Simulation summary

## Cu3Au-type PdCu3, (001) in-plane biaxial strain of +0.8%
PBEsol results
remark: without LO-TO splitting
highest-frequency Γ mode without LO–TO splitting: 250 cm^-1

## C15 CaAl2
PET-OMAD-S (machine-learned potential) results
remark: without LO-TO splitting
highest-frequency Γ mode without LO–TO splitting: 348 cm^-1

## cubic barium fluoride [Fm-3m]
PBEsol results
remark: without LO-TO splitting
highest-frequency Γ mode without LO–TO splitting: 243 cm^-1
experiment: highest zone-centre phonon 240.9 cm⁻¹ (fluorite, single crystal, 300 K, Raman spectroscopy)

## trigonal HfWCN [P3m1]
PBEsol results
remark: without LO-TO splitting
highest-frequency Γ mode without LO–TO splitting: 723 cm^-1

## K2AuP [Cmcm]
PET-OMAD-S (machine-learned potential) results
remark: without LO-TO splitting
highest-frequency Γ mode without LO–TO splitting: 316 cm^-1

## PtAl4 [I4/mmm]
EAM (force field) results
remark: without LO-TO splitting
highest-frequency Γ mode without LO–TO splitting: 302 cm^-1

## Ca2PI [R-3m], at 4 GPa
PBEsol results
remark: without LO-TO splitting
highest-frequency Γ mode without LO–TO splitting: 282 cm^-1

## hcp elemental silver [P6_3/mmc], (0001) in-plane biaxial strain of +0.5%
PBEsol results
remark: without LO-TO splitting
highest-frequency Γ mode without LO–TO splitting: 179 cm^-1

## cadmium telluride
LDA results
remark: without LO-TO splitting
highest-frequency Γ mode without LO–TO splitting: 149 cm^-1
experiment: highest zone-centre phonon 141 cm⁻¹ (Raman scattering)

## orthorhombic Si2CSn [Fmm2]
rev-vdW-DF2 results
remark: without LO-TO splitting
highest-frequency Γ mode without LO–TO splitting: 671 cm^-1

## antifluorite magnesium silicide, (001) in-plane biaxial strain of -2.25%
r2SCAN results
remark: without LO-TO splitting
highest-frequency Γ mode without LO–TO splitting: 306 cm^-1
experiment: unstrained Mg2Si (Fm-3m): highest zone-centre phonon 266.9 cm⁻¹ (300 K, infrared-active TO mode)

## rhombohedral MgCdSe2 [R3m]
PBEsol results
remark: without LO-TO splitting
highest-frequency Γ mode without LO–TO splitting: 278 cm^-1

## Cd3SSeTe [P3m1]
PBE results
remark: without LO-TO splitting
highest-frequency Γ mode without LO–TO splitting: 251 cm^-1

## tetragonal Co2ZrSi2 [I4/mmm]
PBEsol results
remark: without LO-TO splitting
highest-frequency Γ mode without LO–TO splitting: 514 cm^-1

## cubic Li2PtIn [F-43m]
PET-OMAD-S (machine-learned potential) results
remark: without LO-TO splitting
highest-frequency Γ mode without LO–TO splitting: 379 cm^-1

## trigonal NiCuAl3 [P3m1]
PBEsol results
remark: without LO-TO splitting
highest-frequency Γ mode without LO–TO splitting: 386 cm^-1

## hcp rhenium [P6_3/mmc], (0001) in-plane biaxial strain of +2.4%
PET-OMAD-S (machine-learned potential) results
remark: without LO-TO splitting
highest-frequency Γ mode without LO–TO splitting: 154 cm^-1

## Pt2Co2GeSi3 [Pm]
PET-OMat-S (machine-learned potential) results
remark: without LO-TO splitting
highest-frequency Γ mode without LO–TO splitting: 397 cm^-1

## rhombohedral BiInSe3 [R3m]
r2SCAN results
remark: without LO-TO splitting
highest-frequency Γ mode without LO–TO splitting: 193 cm^-1

## tetragonal rubidium azide [P4/mmm]
PET-MAD-S 1.6+D3(BJ) (machine-learned potential) results
remark: without LO-TO splitting
highest-frequency Γ mode without LO–TO splitting: 2165 cm^-1
experiment: RbN3 (I4/mcm): highest zone-centre phonon 2008 cm⁻¹ (infrared)

## NaLa5Ti5O18 [R3]
r2SCAN results
remark: without LO-TO splitting
highest-frequency Γ mode without LO–TO splitting: 805 cm^-1

## trigonal InAl2N3 [P3m1]
PET-OMAD-S (machine-learned potential) results
remark: without LO-TO splitting
highest-frequency Γ mode without LO–TO splitting: 775 cm^-1

## Hf2N2S [P-3m1]
PBEsol results
remark: without LO-TO splitting
highest-frequency Γ mode without LO–TO splitting: 627 cm^-1

## rhombohedral Cu2InAlO4 [R-3m]
PBEsol results
remark: without LO-TO splitting
highest-frequency Γ mode without LO–TO splitting: 748 cm^-1

## tetragonal B2AlPSb2 [I-4m2]
PET-OMat-S (machine-learned potential) results
remark: without LO-TO splitting
highest-frequency Γ mode without LO–TO splitting: 595 cm^-1

## α-germanium monotelluride, +3% biaxial (11-20) strain at constant perpendicular cell length
CHGNet 0.3.0 (machine-learned potential) results
remark: without LO-TO splitting
highest-frequency Γ mode without LO–TO splitting: 80 cm^-1
experiment: unstrained GeTe (R3m): highest zone-centre phonon 123 cm⁻¹ (Raman)

## orthorhombic trisodium vanadate [Pmn2_1]
r2SCAN results
remark: without LO-TO splitting
highest-frequency Γ mode without LO–TO splitting: 845 cm^-1

## hexagonal Zr2TaHfN4 [P-6m2]
PBEsol results
remark: without LO-TO splitting
highest-frequency Γ mode without LO–TO splitting: 663 cm^-1

## L11 PtCu [R-3m], (0001) in-plane biaxial strain of +3%
PBEsol results
remark: without LO-TO splitting
highest-frequency Γ mode without LO–TO splitting: 248 cm^-1

## rhombohedral gallium(III) oxide [R3m]
r²SCAN+rVV10 results
remark: without LO-TO splitting
highest-frequency Γ mode without LO–TO splitting: 728 cm^-1
experiment: Ga2O3 (β, C2/m): highest zone-centre phonon 763 cm⁻¹ (298 K, Ag(10), highest Raman-active mode)

## rhombohedral Pb3CdTe4 [R-3m]
PET-OMAD-S (machine-learned potential) results
remark: without LO-TO splitting
highest-frequency Γ mode without LO–TO splitting: 118 cm^-1

## tetragonal In2BiF [P4/nmm]
SevenNet-l3i5 (machine-learned potential) results
remark: without LO-TO splitting
highest-frequency Γ mode without LO–TO splitting: 191 cm^-1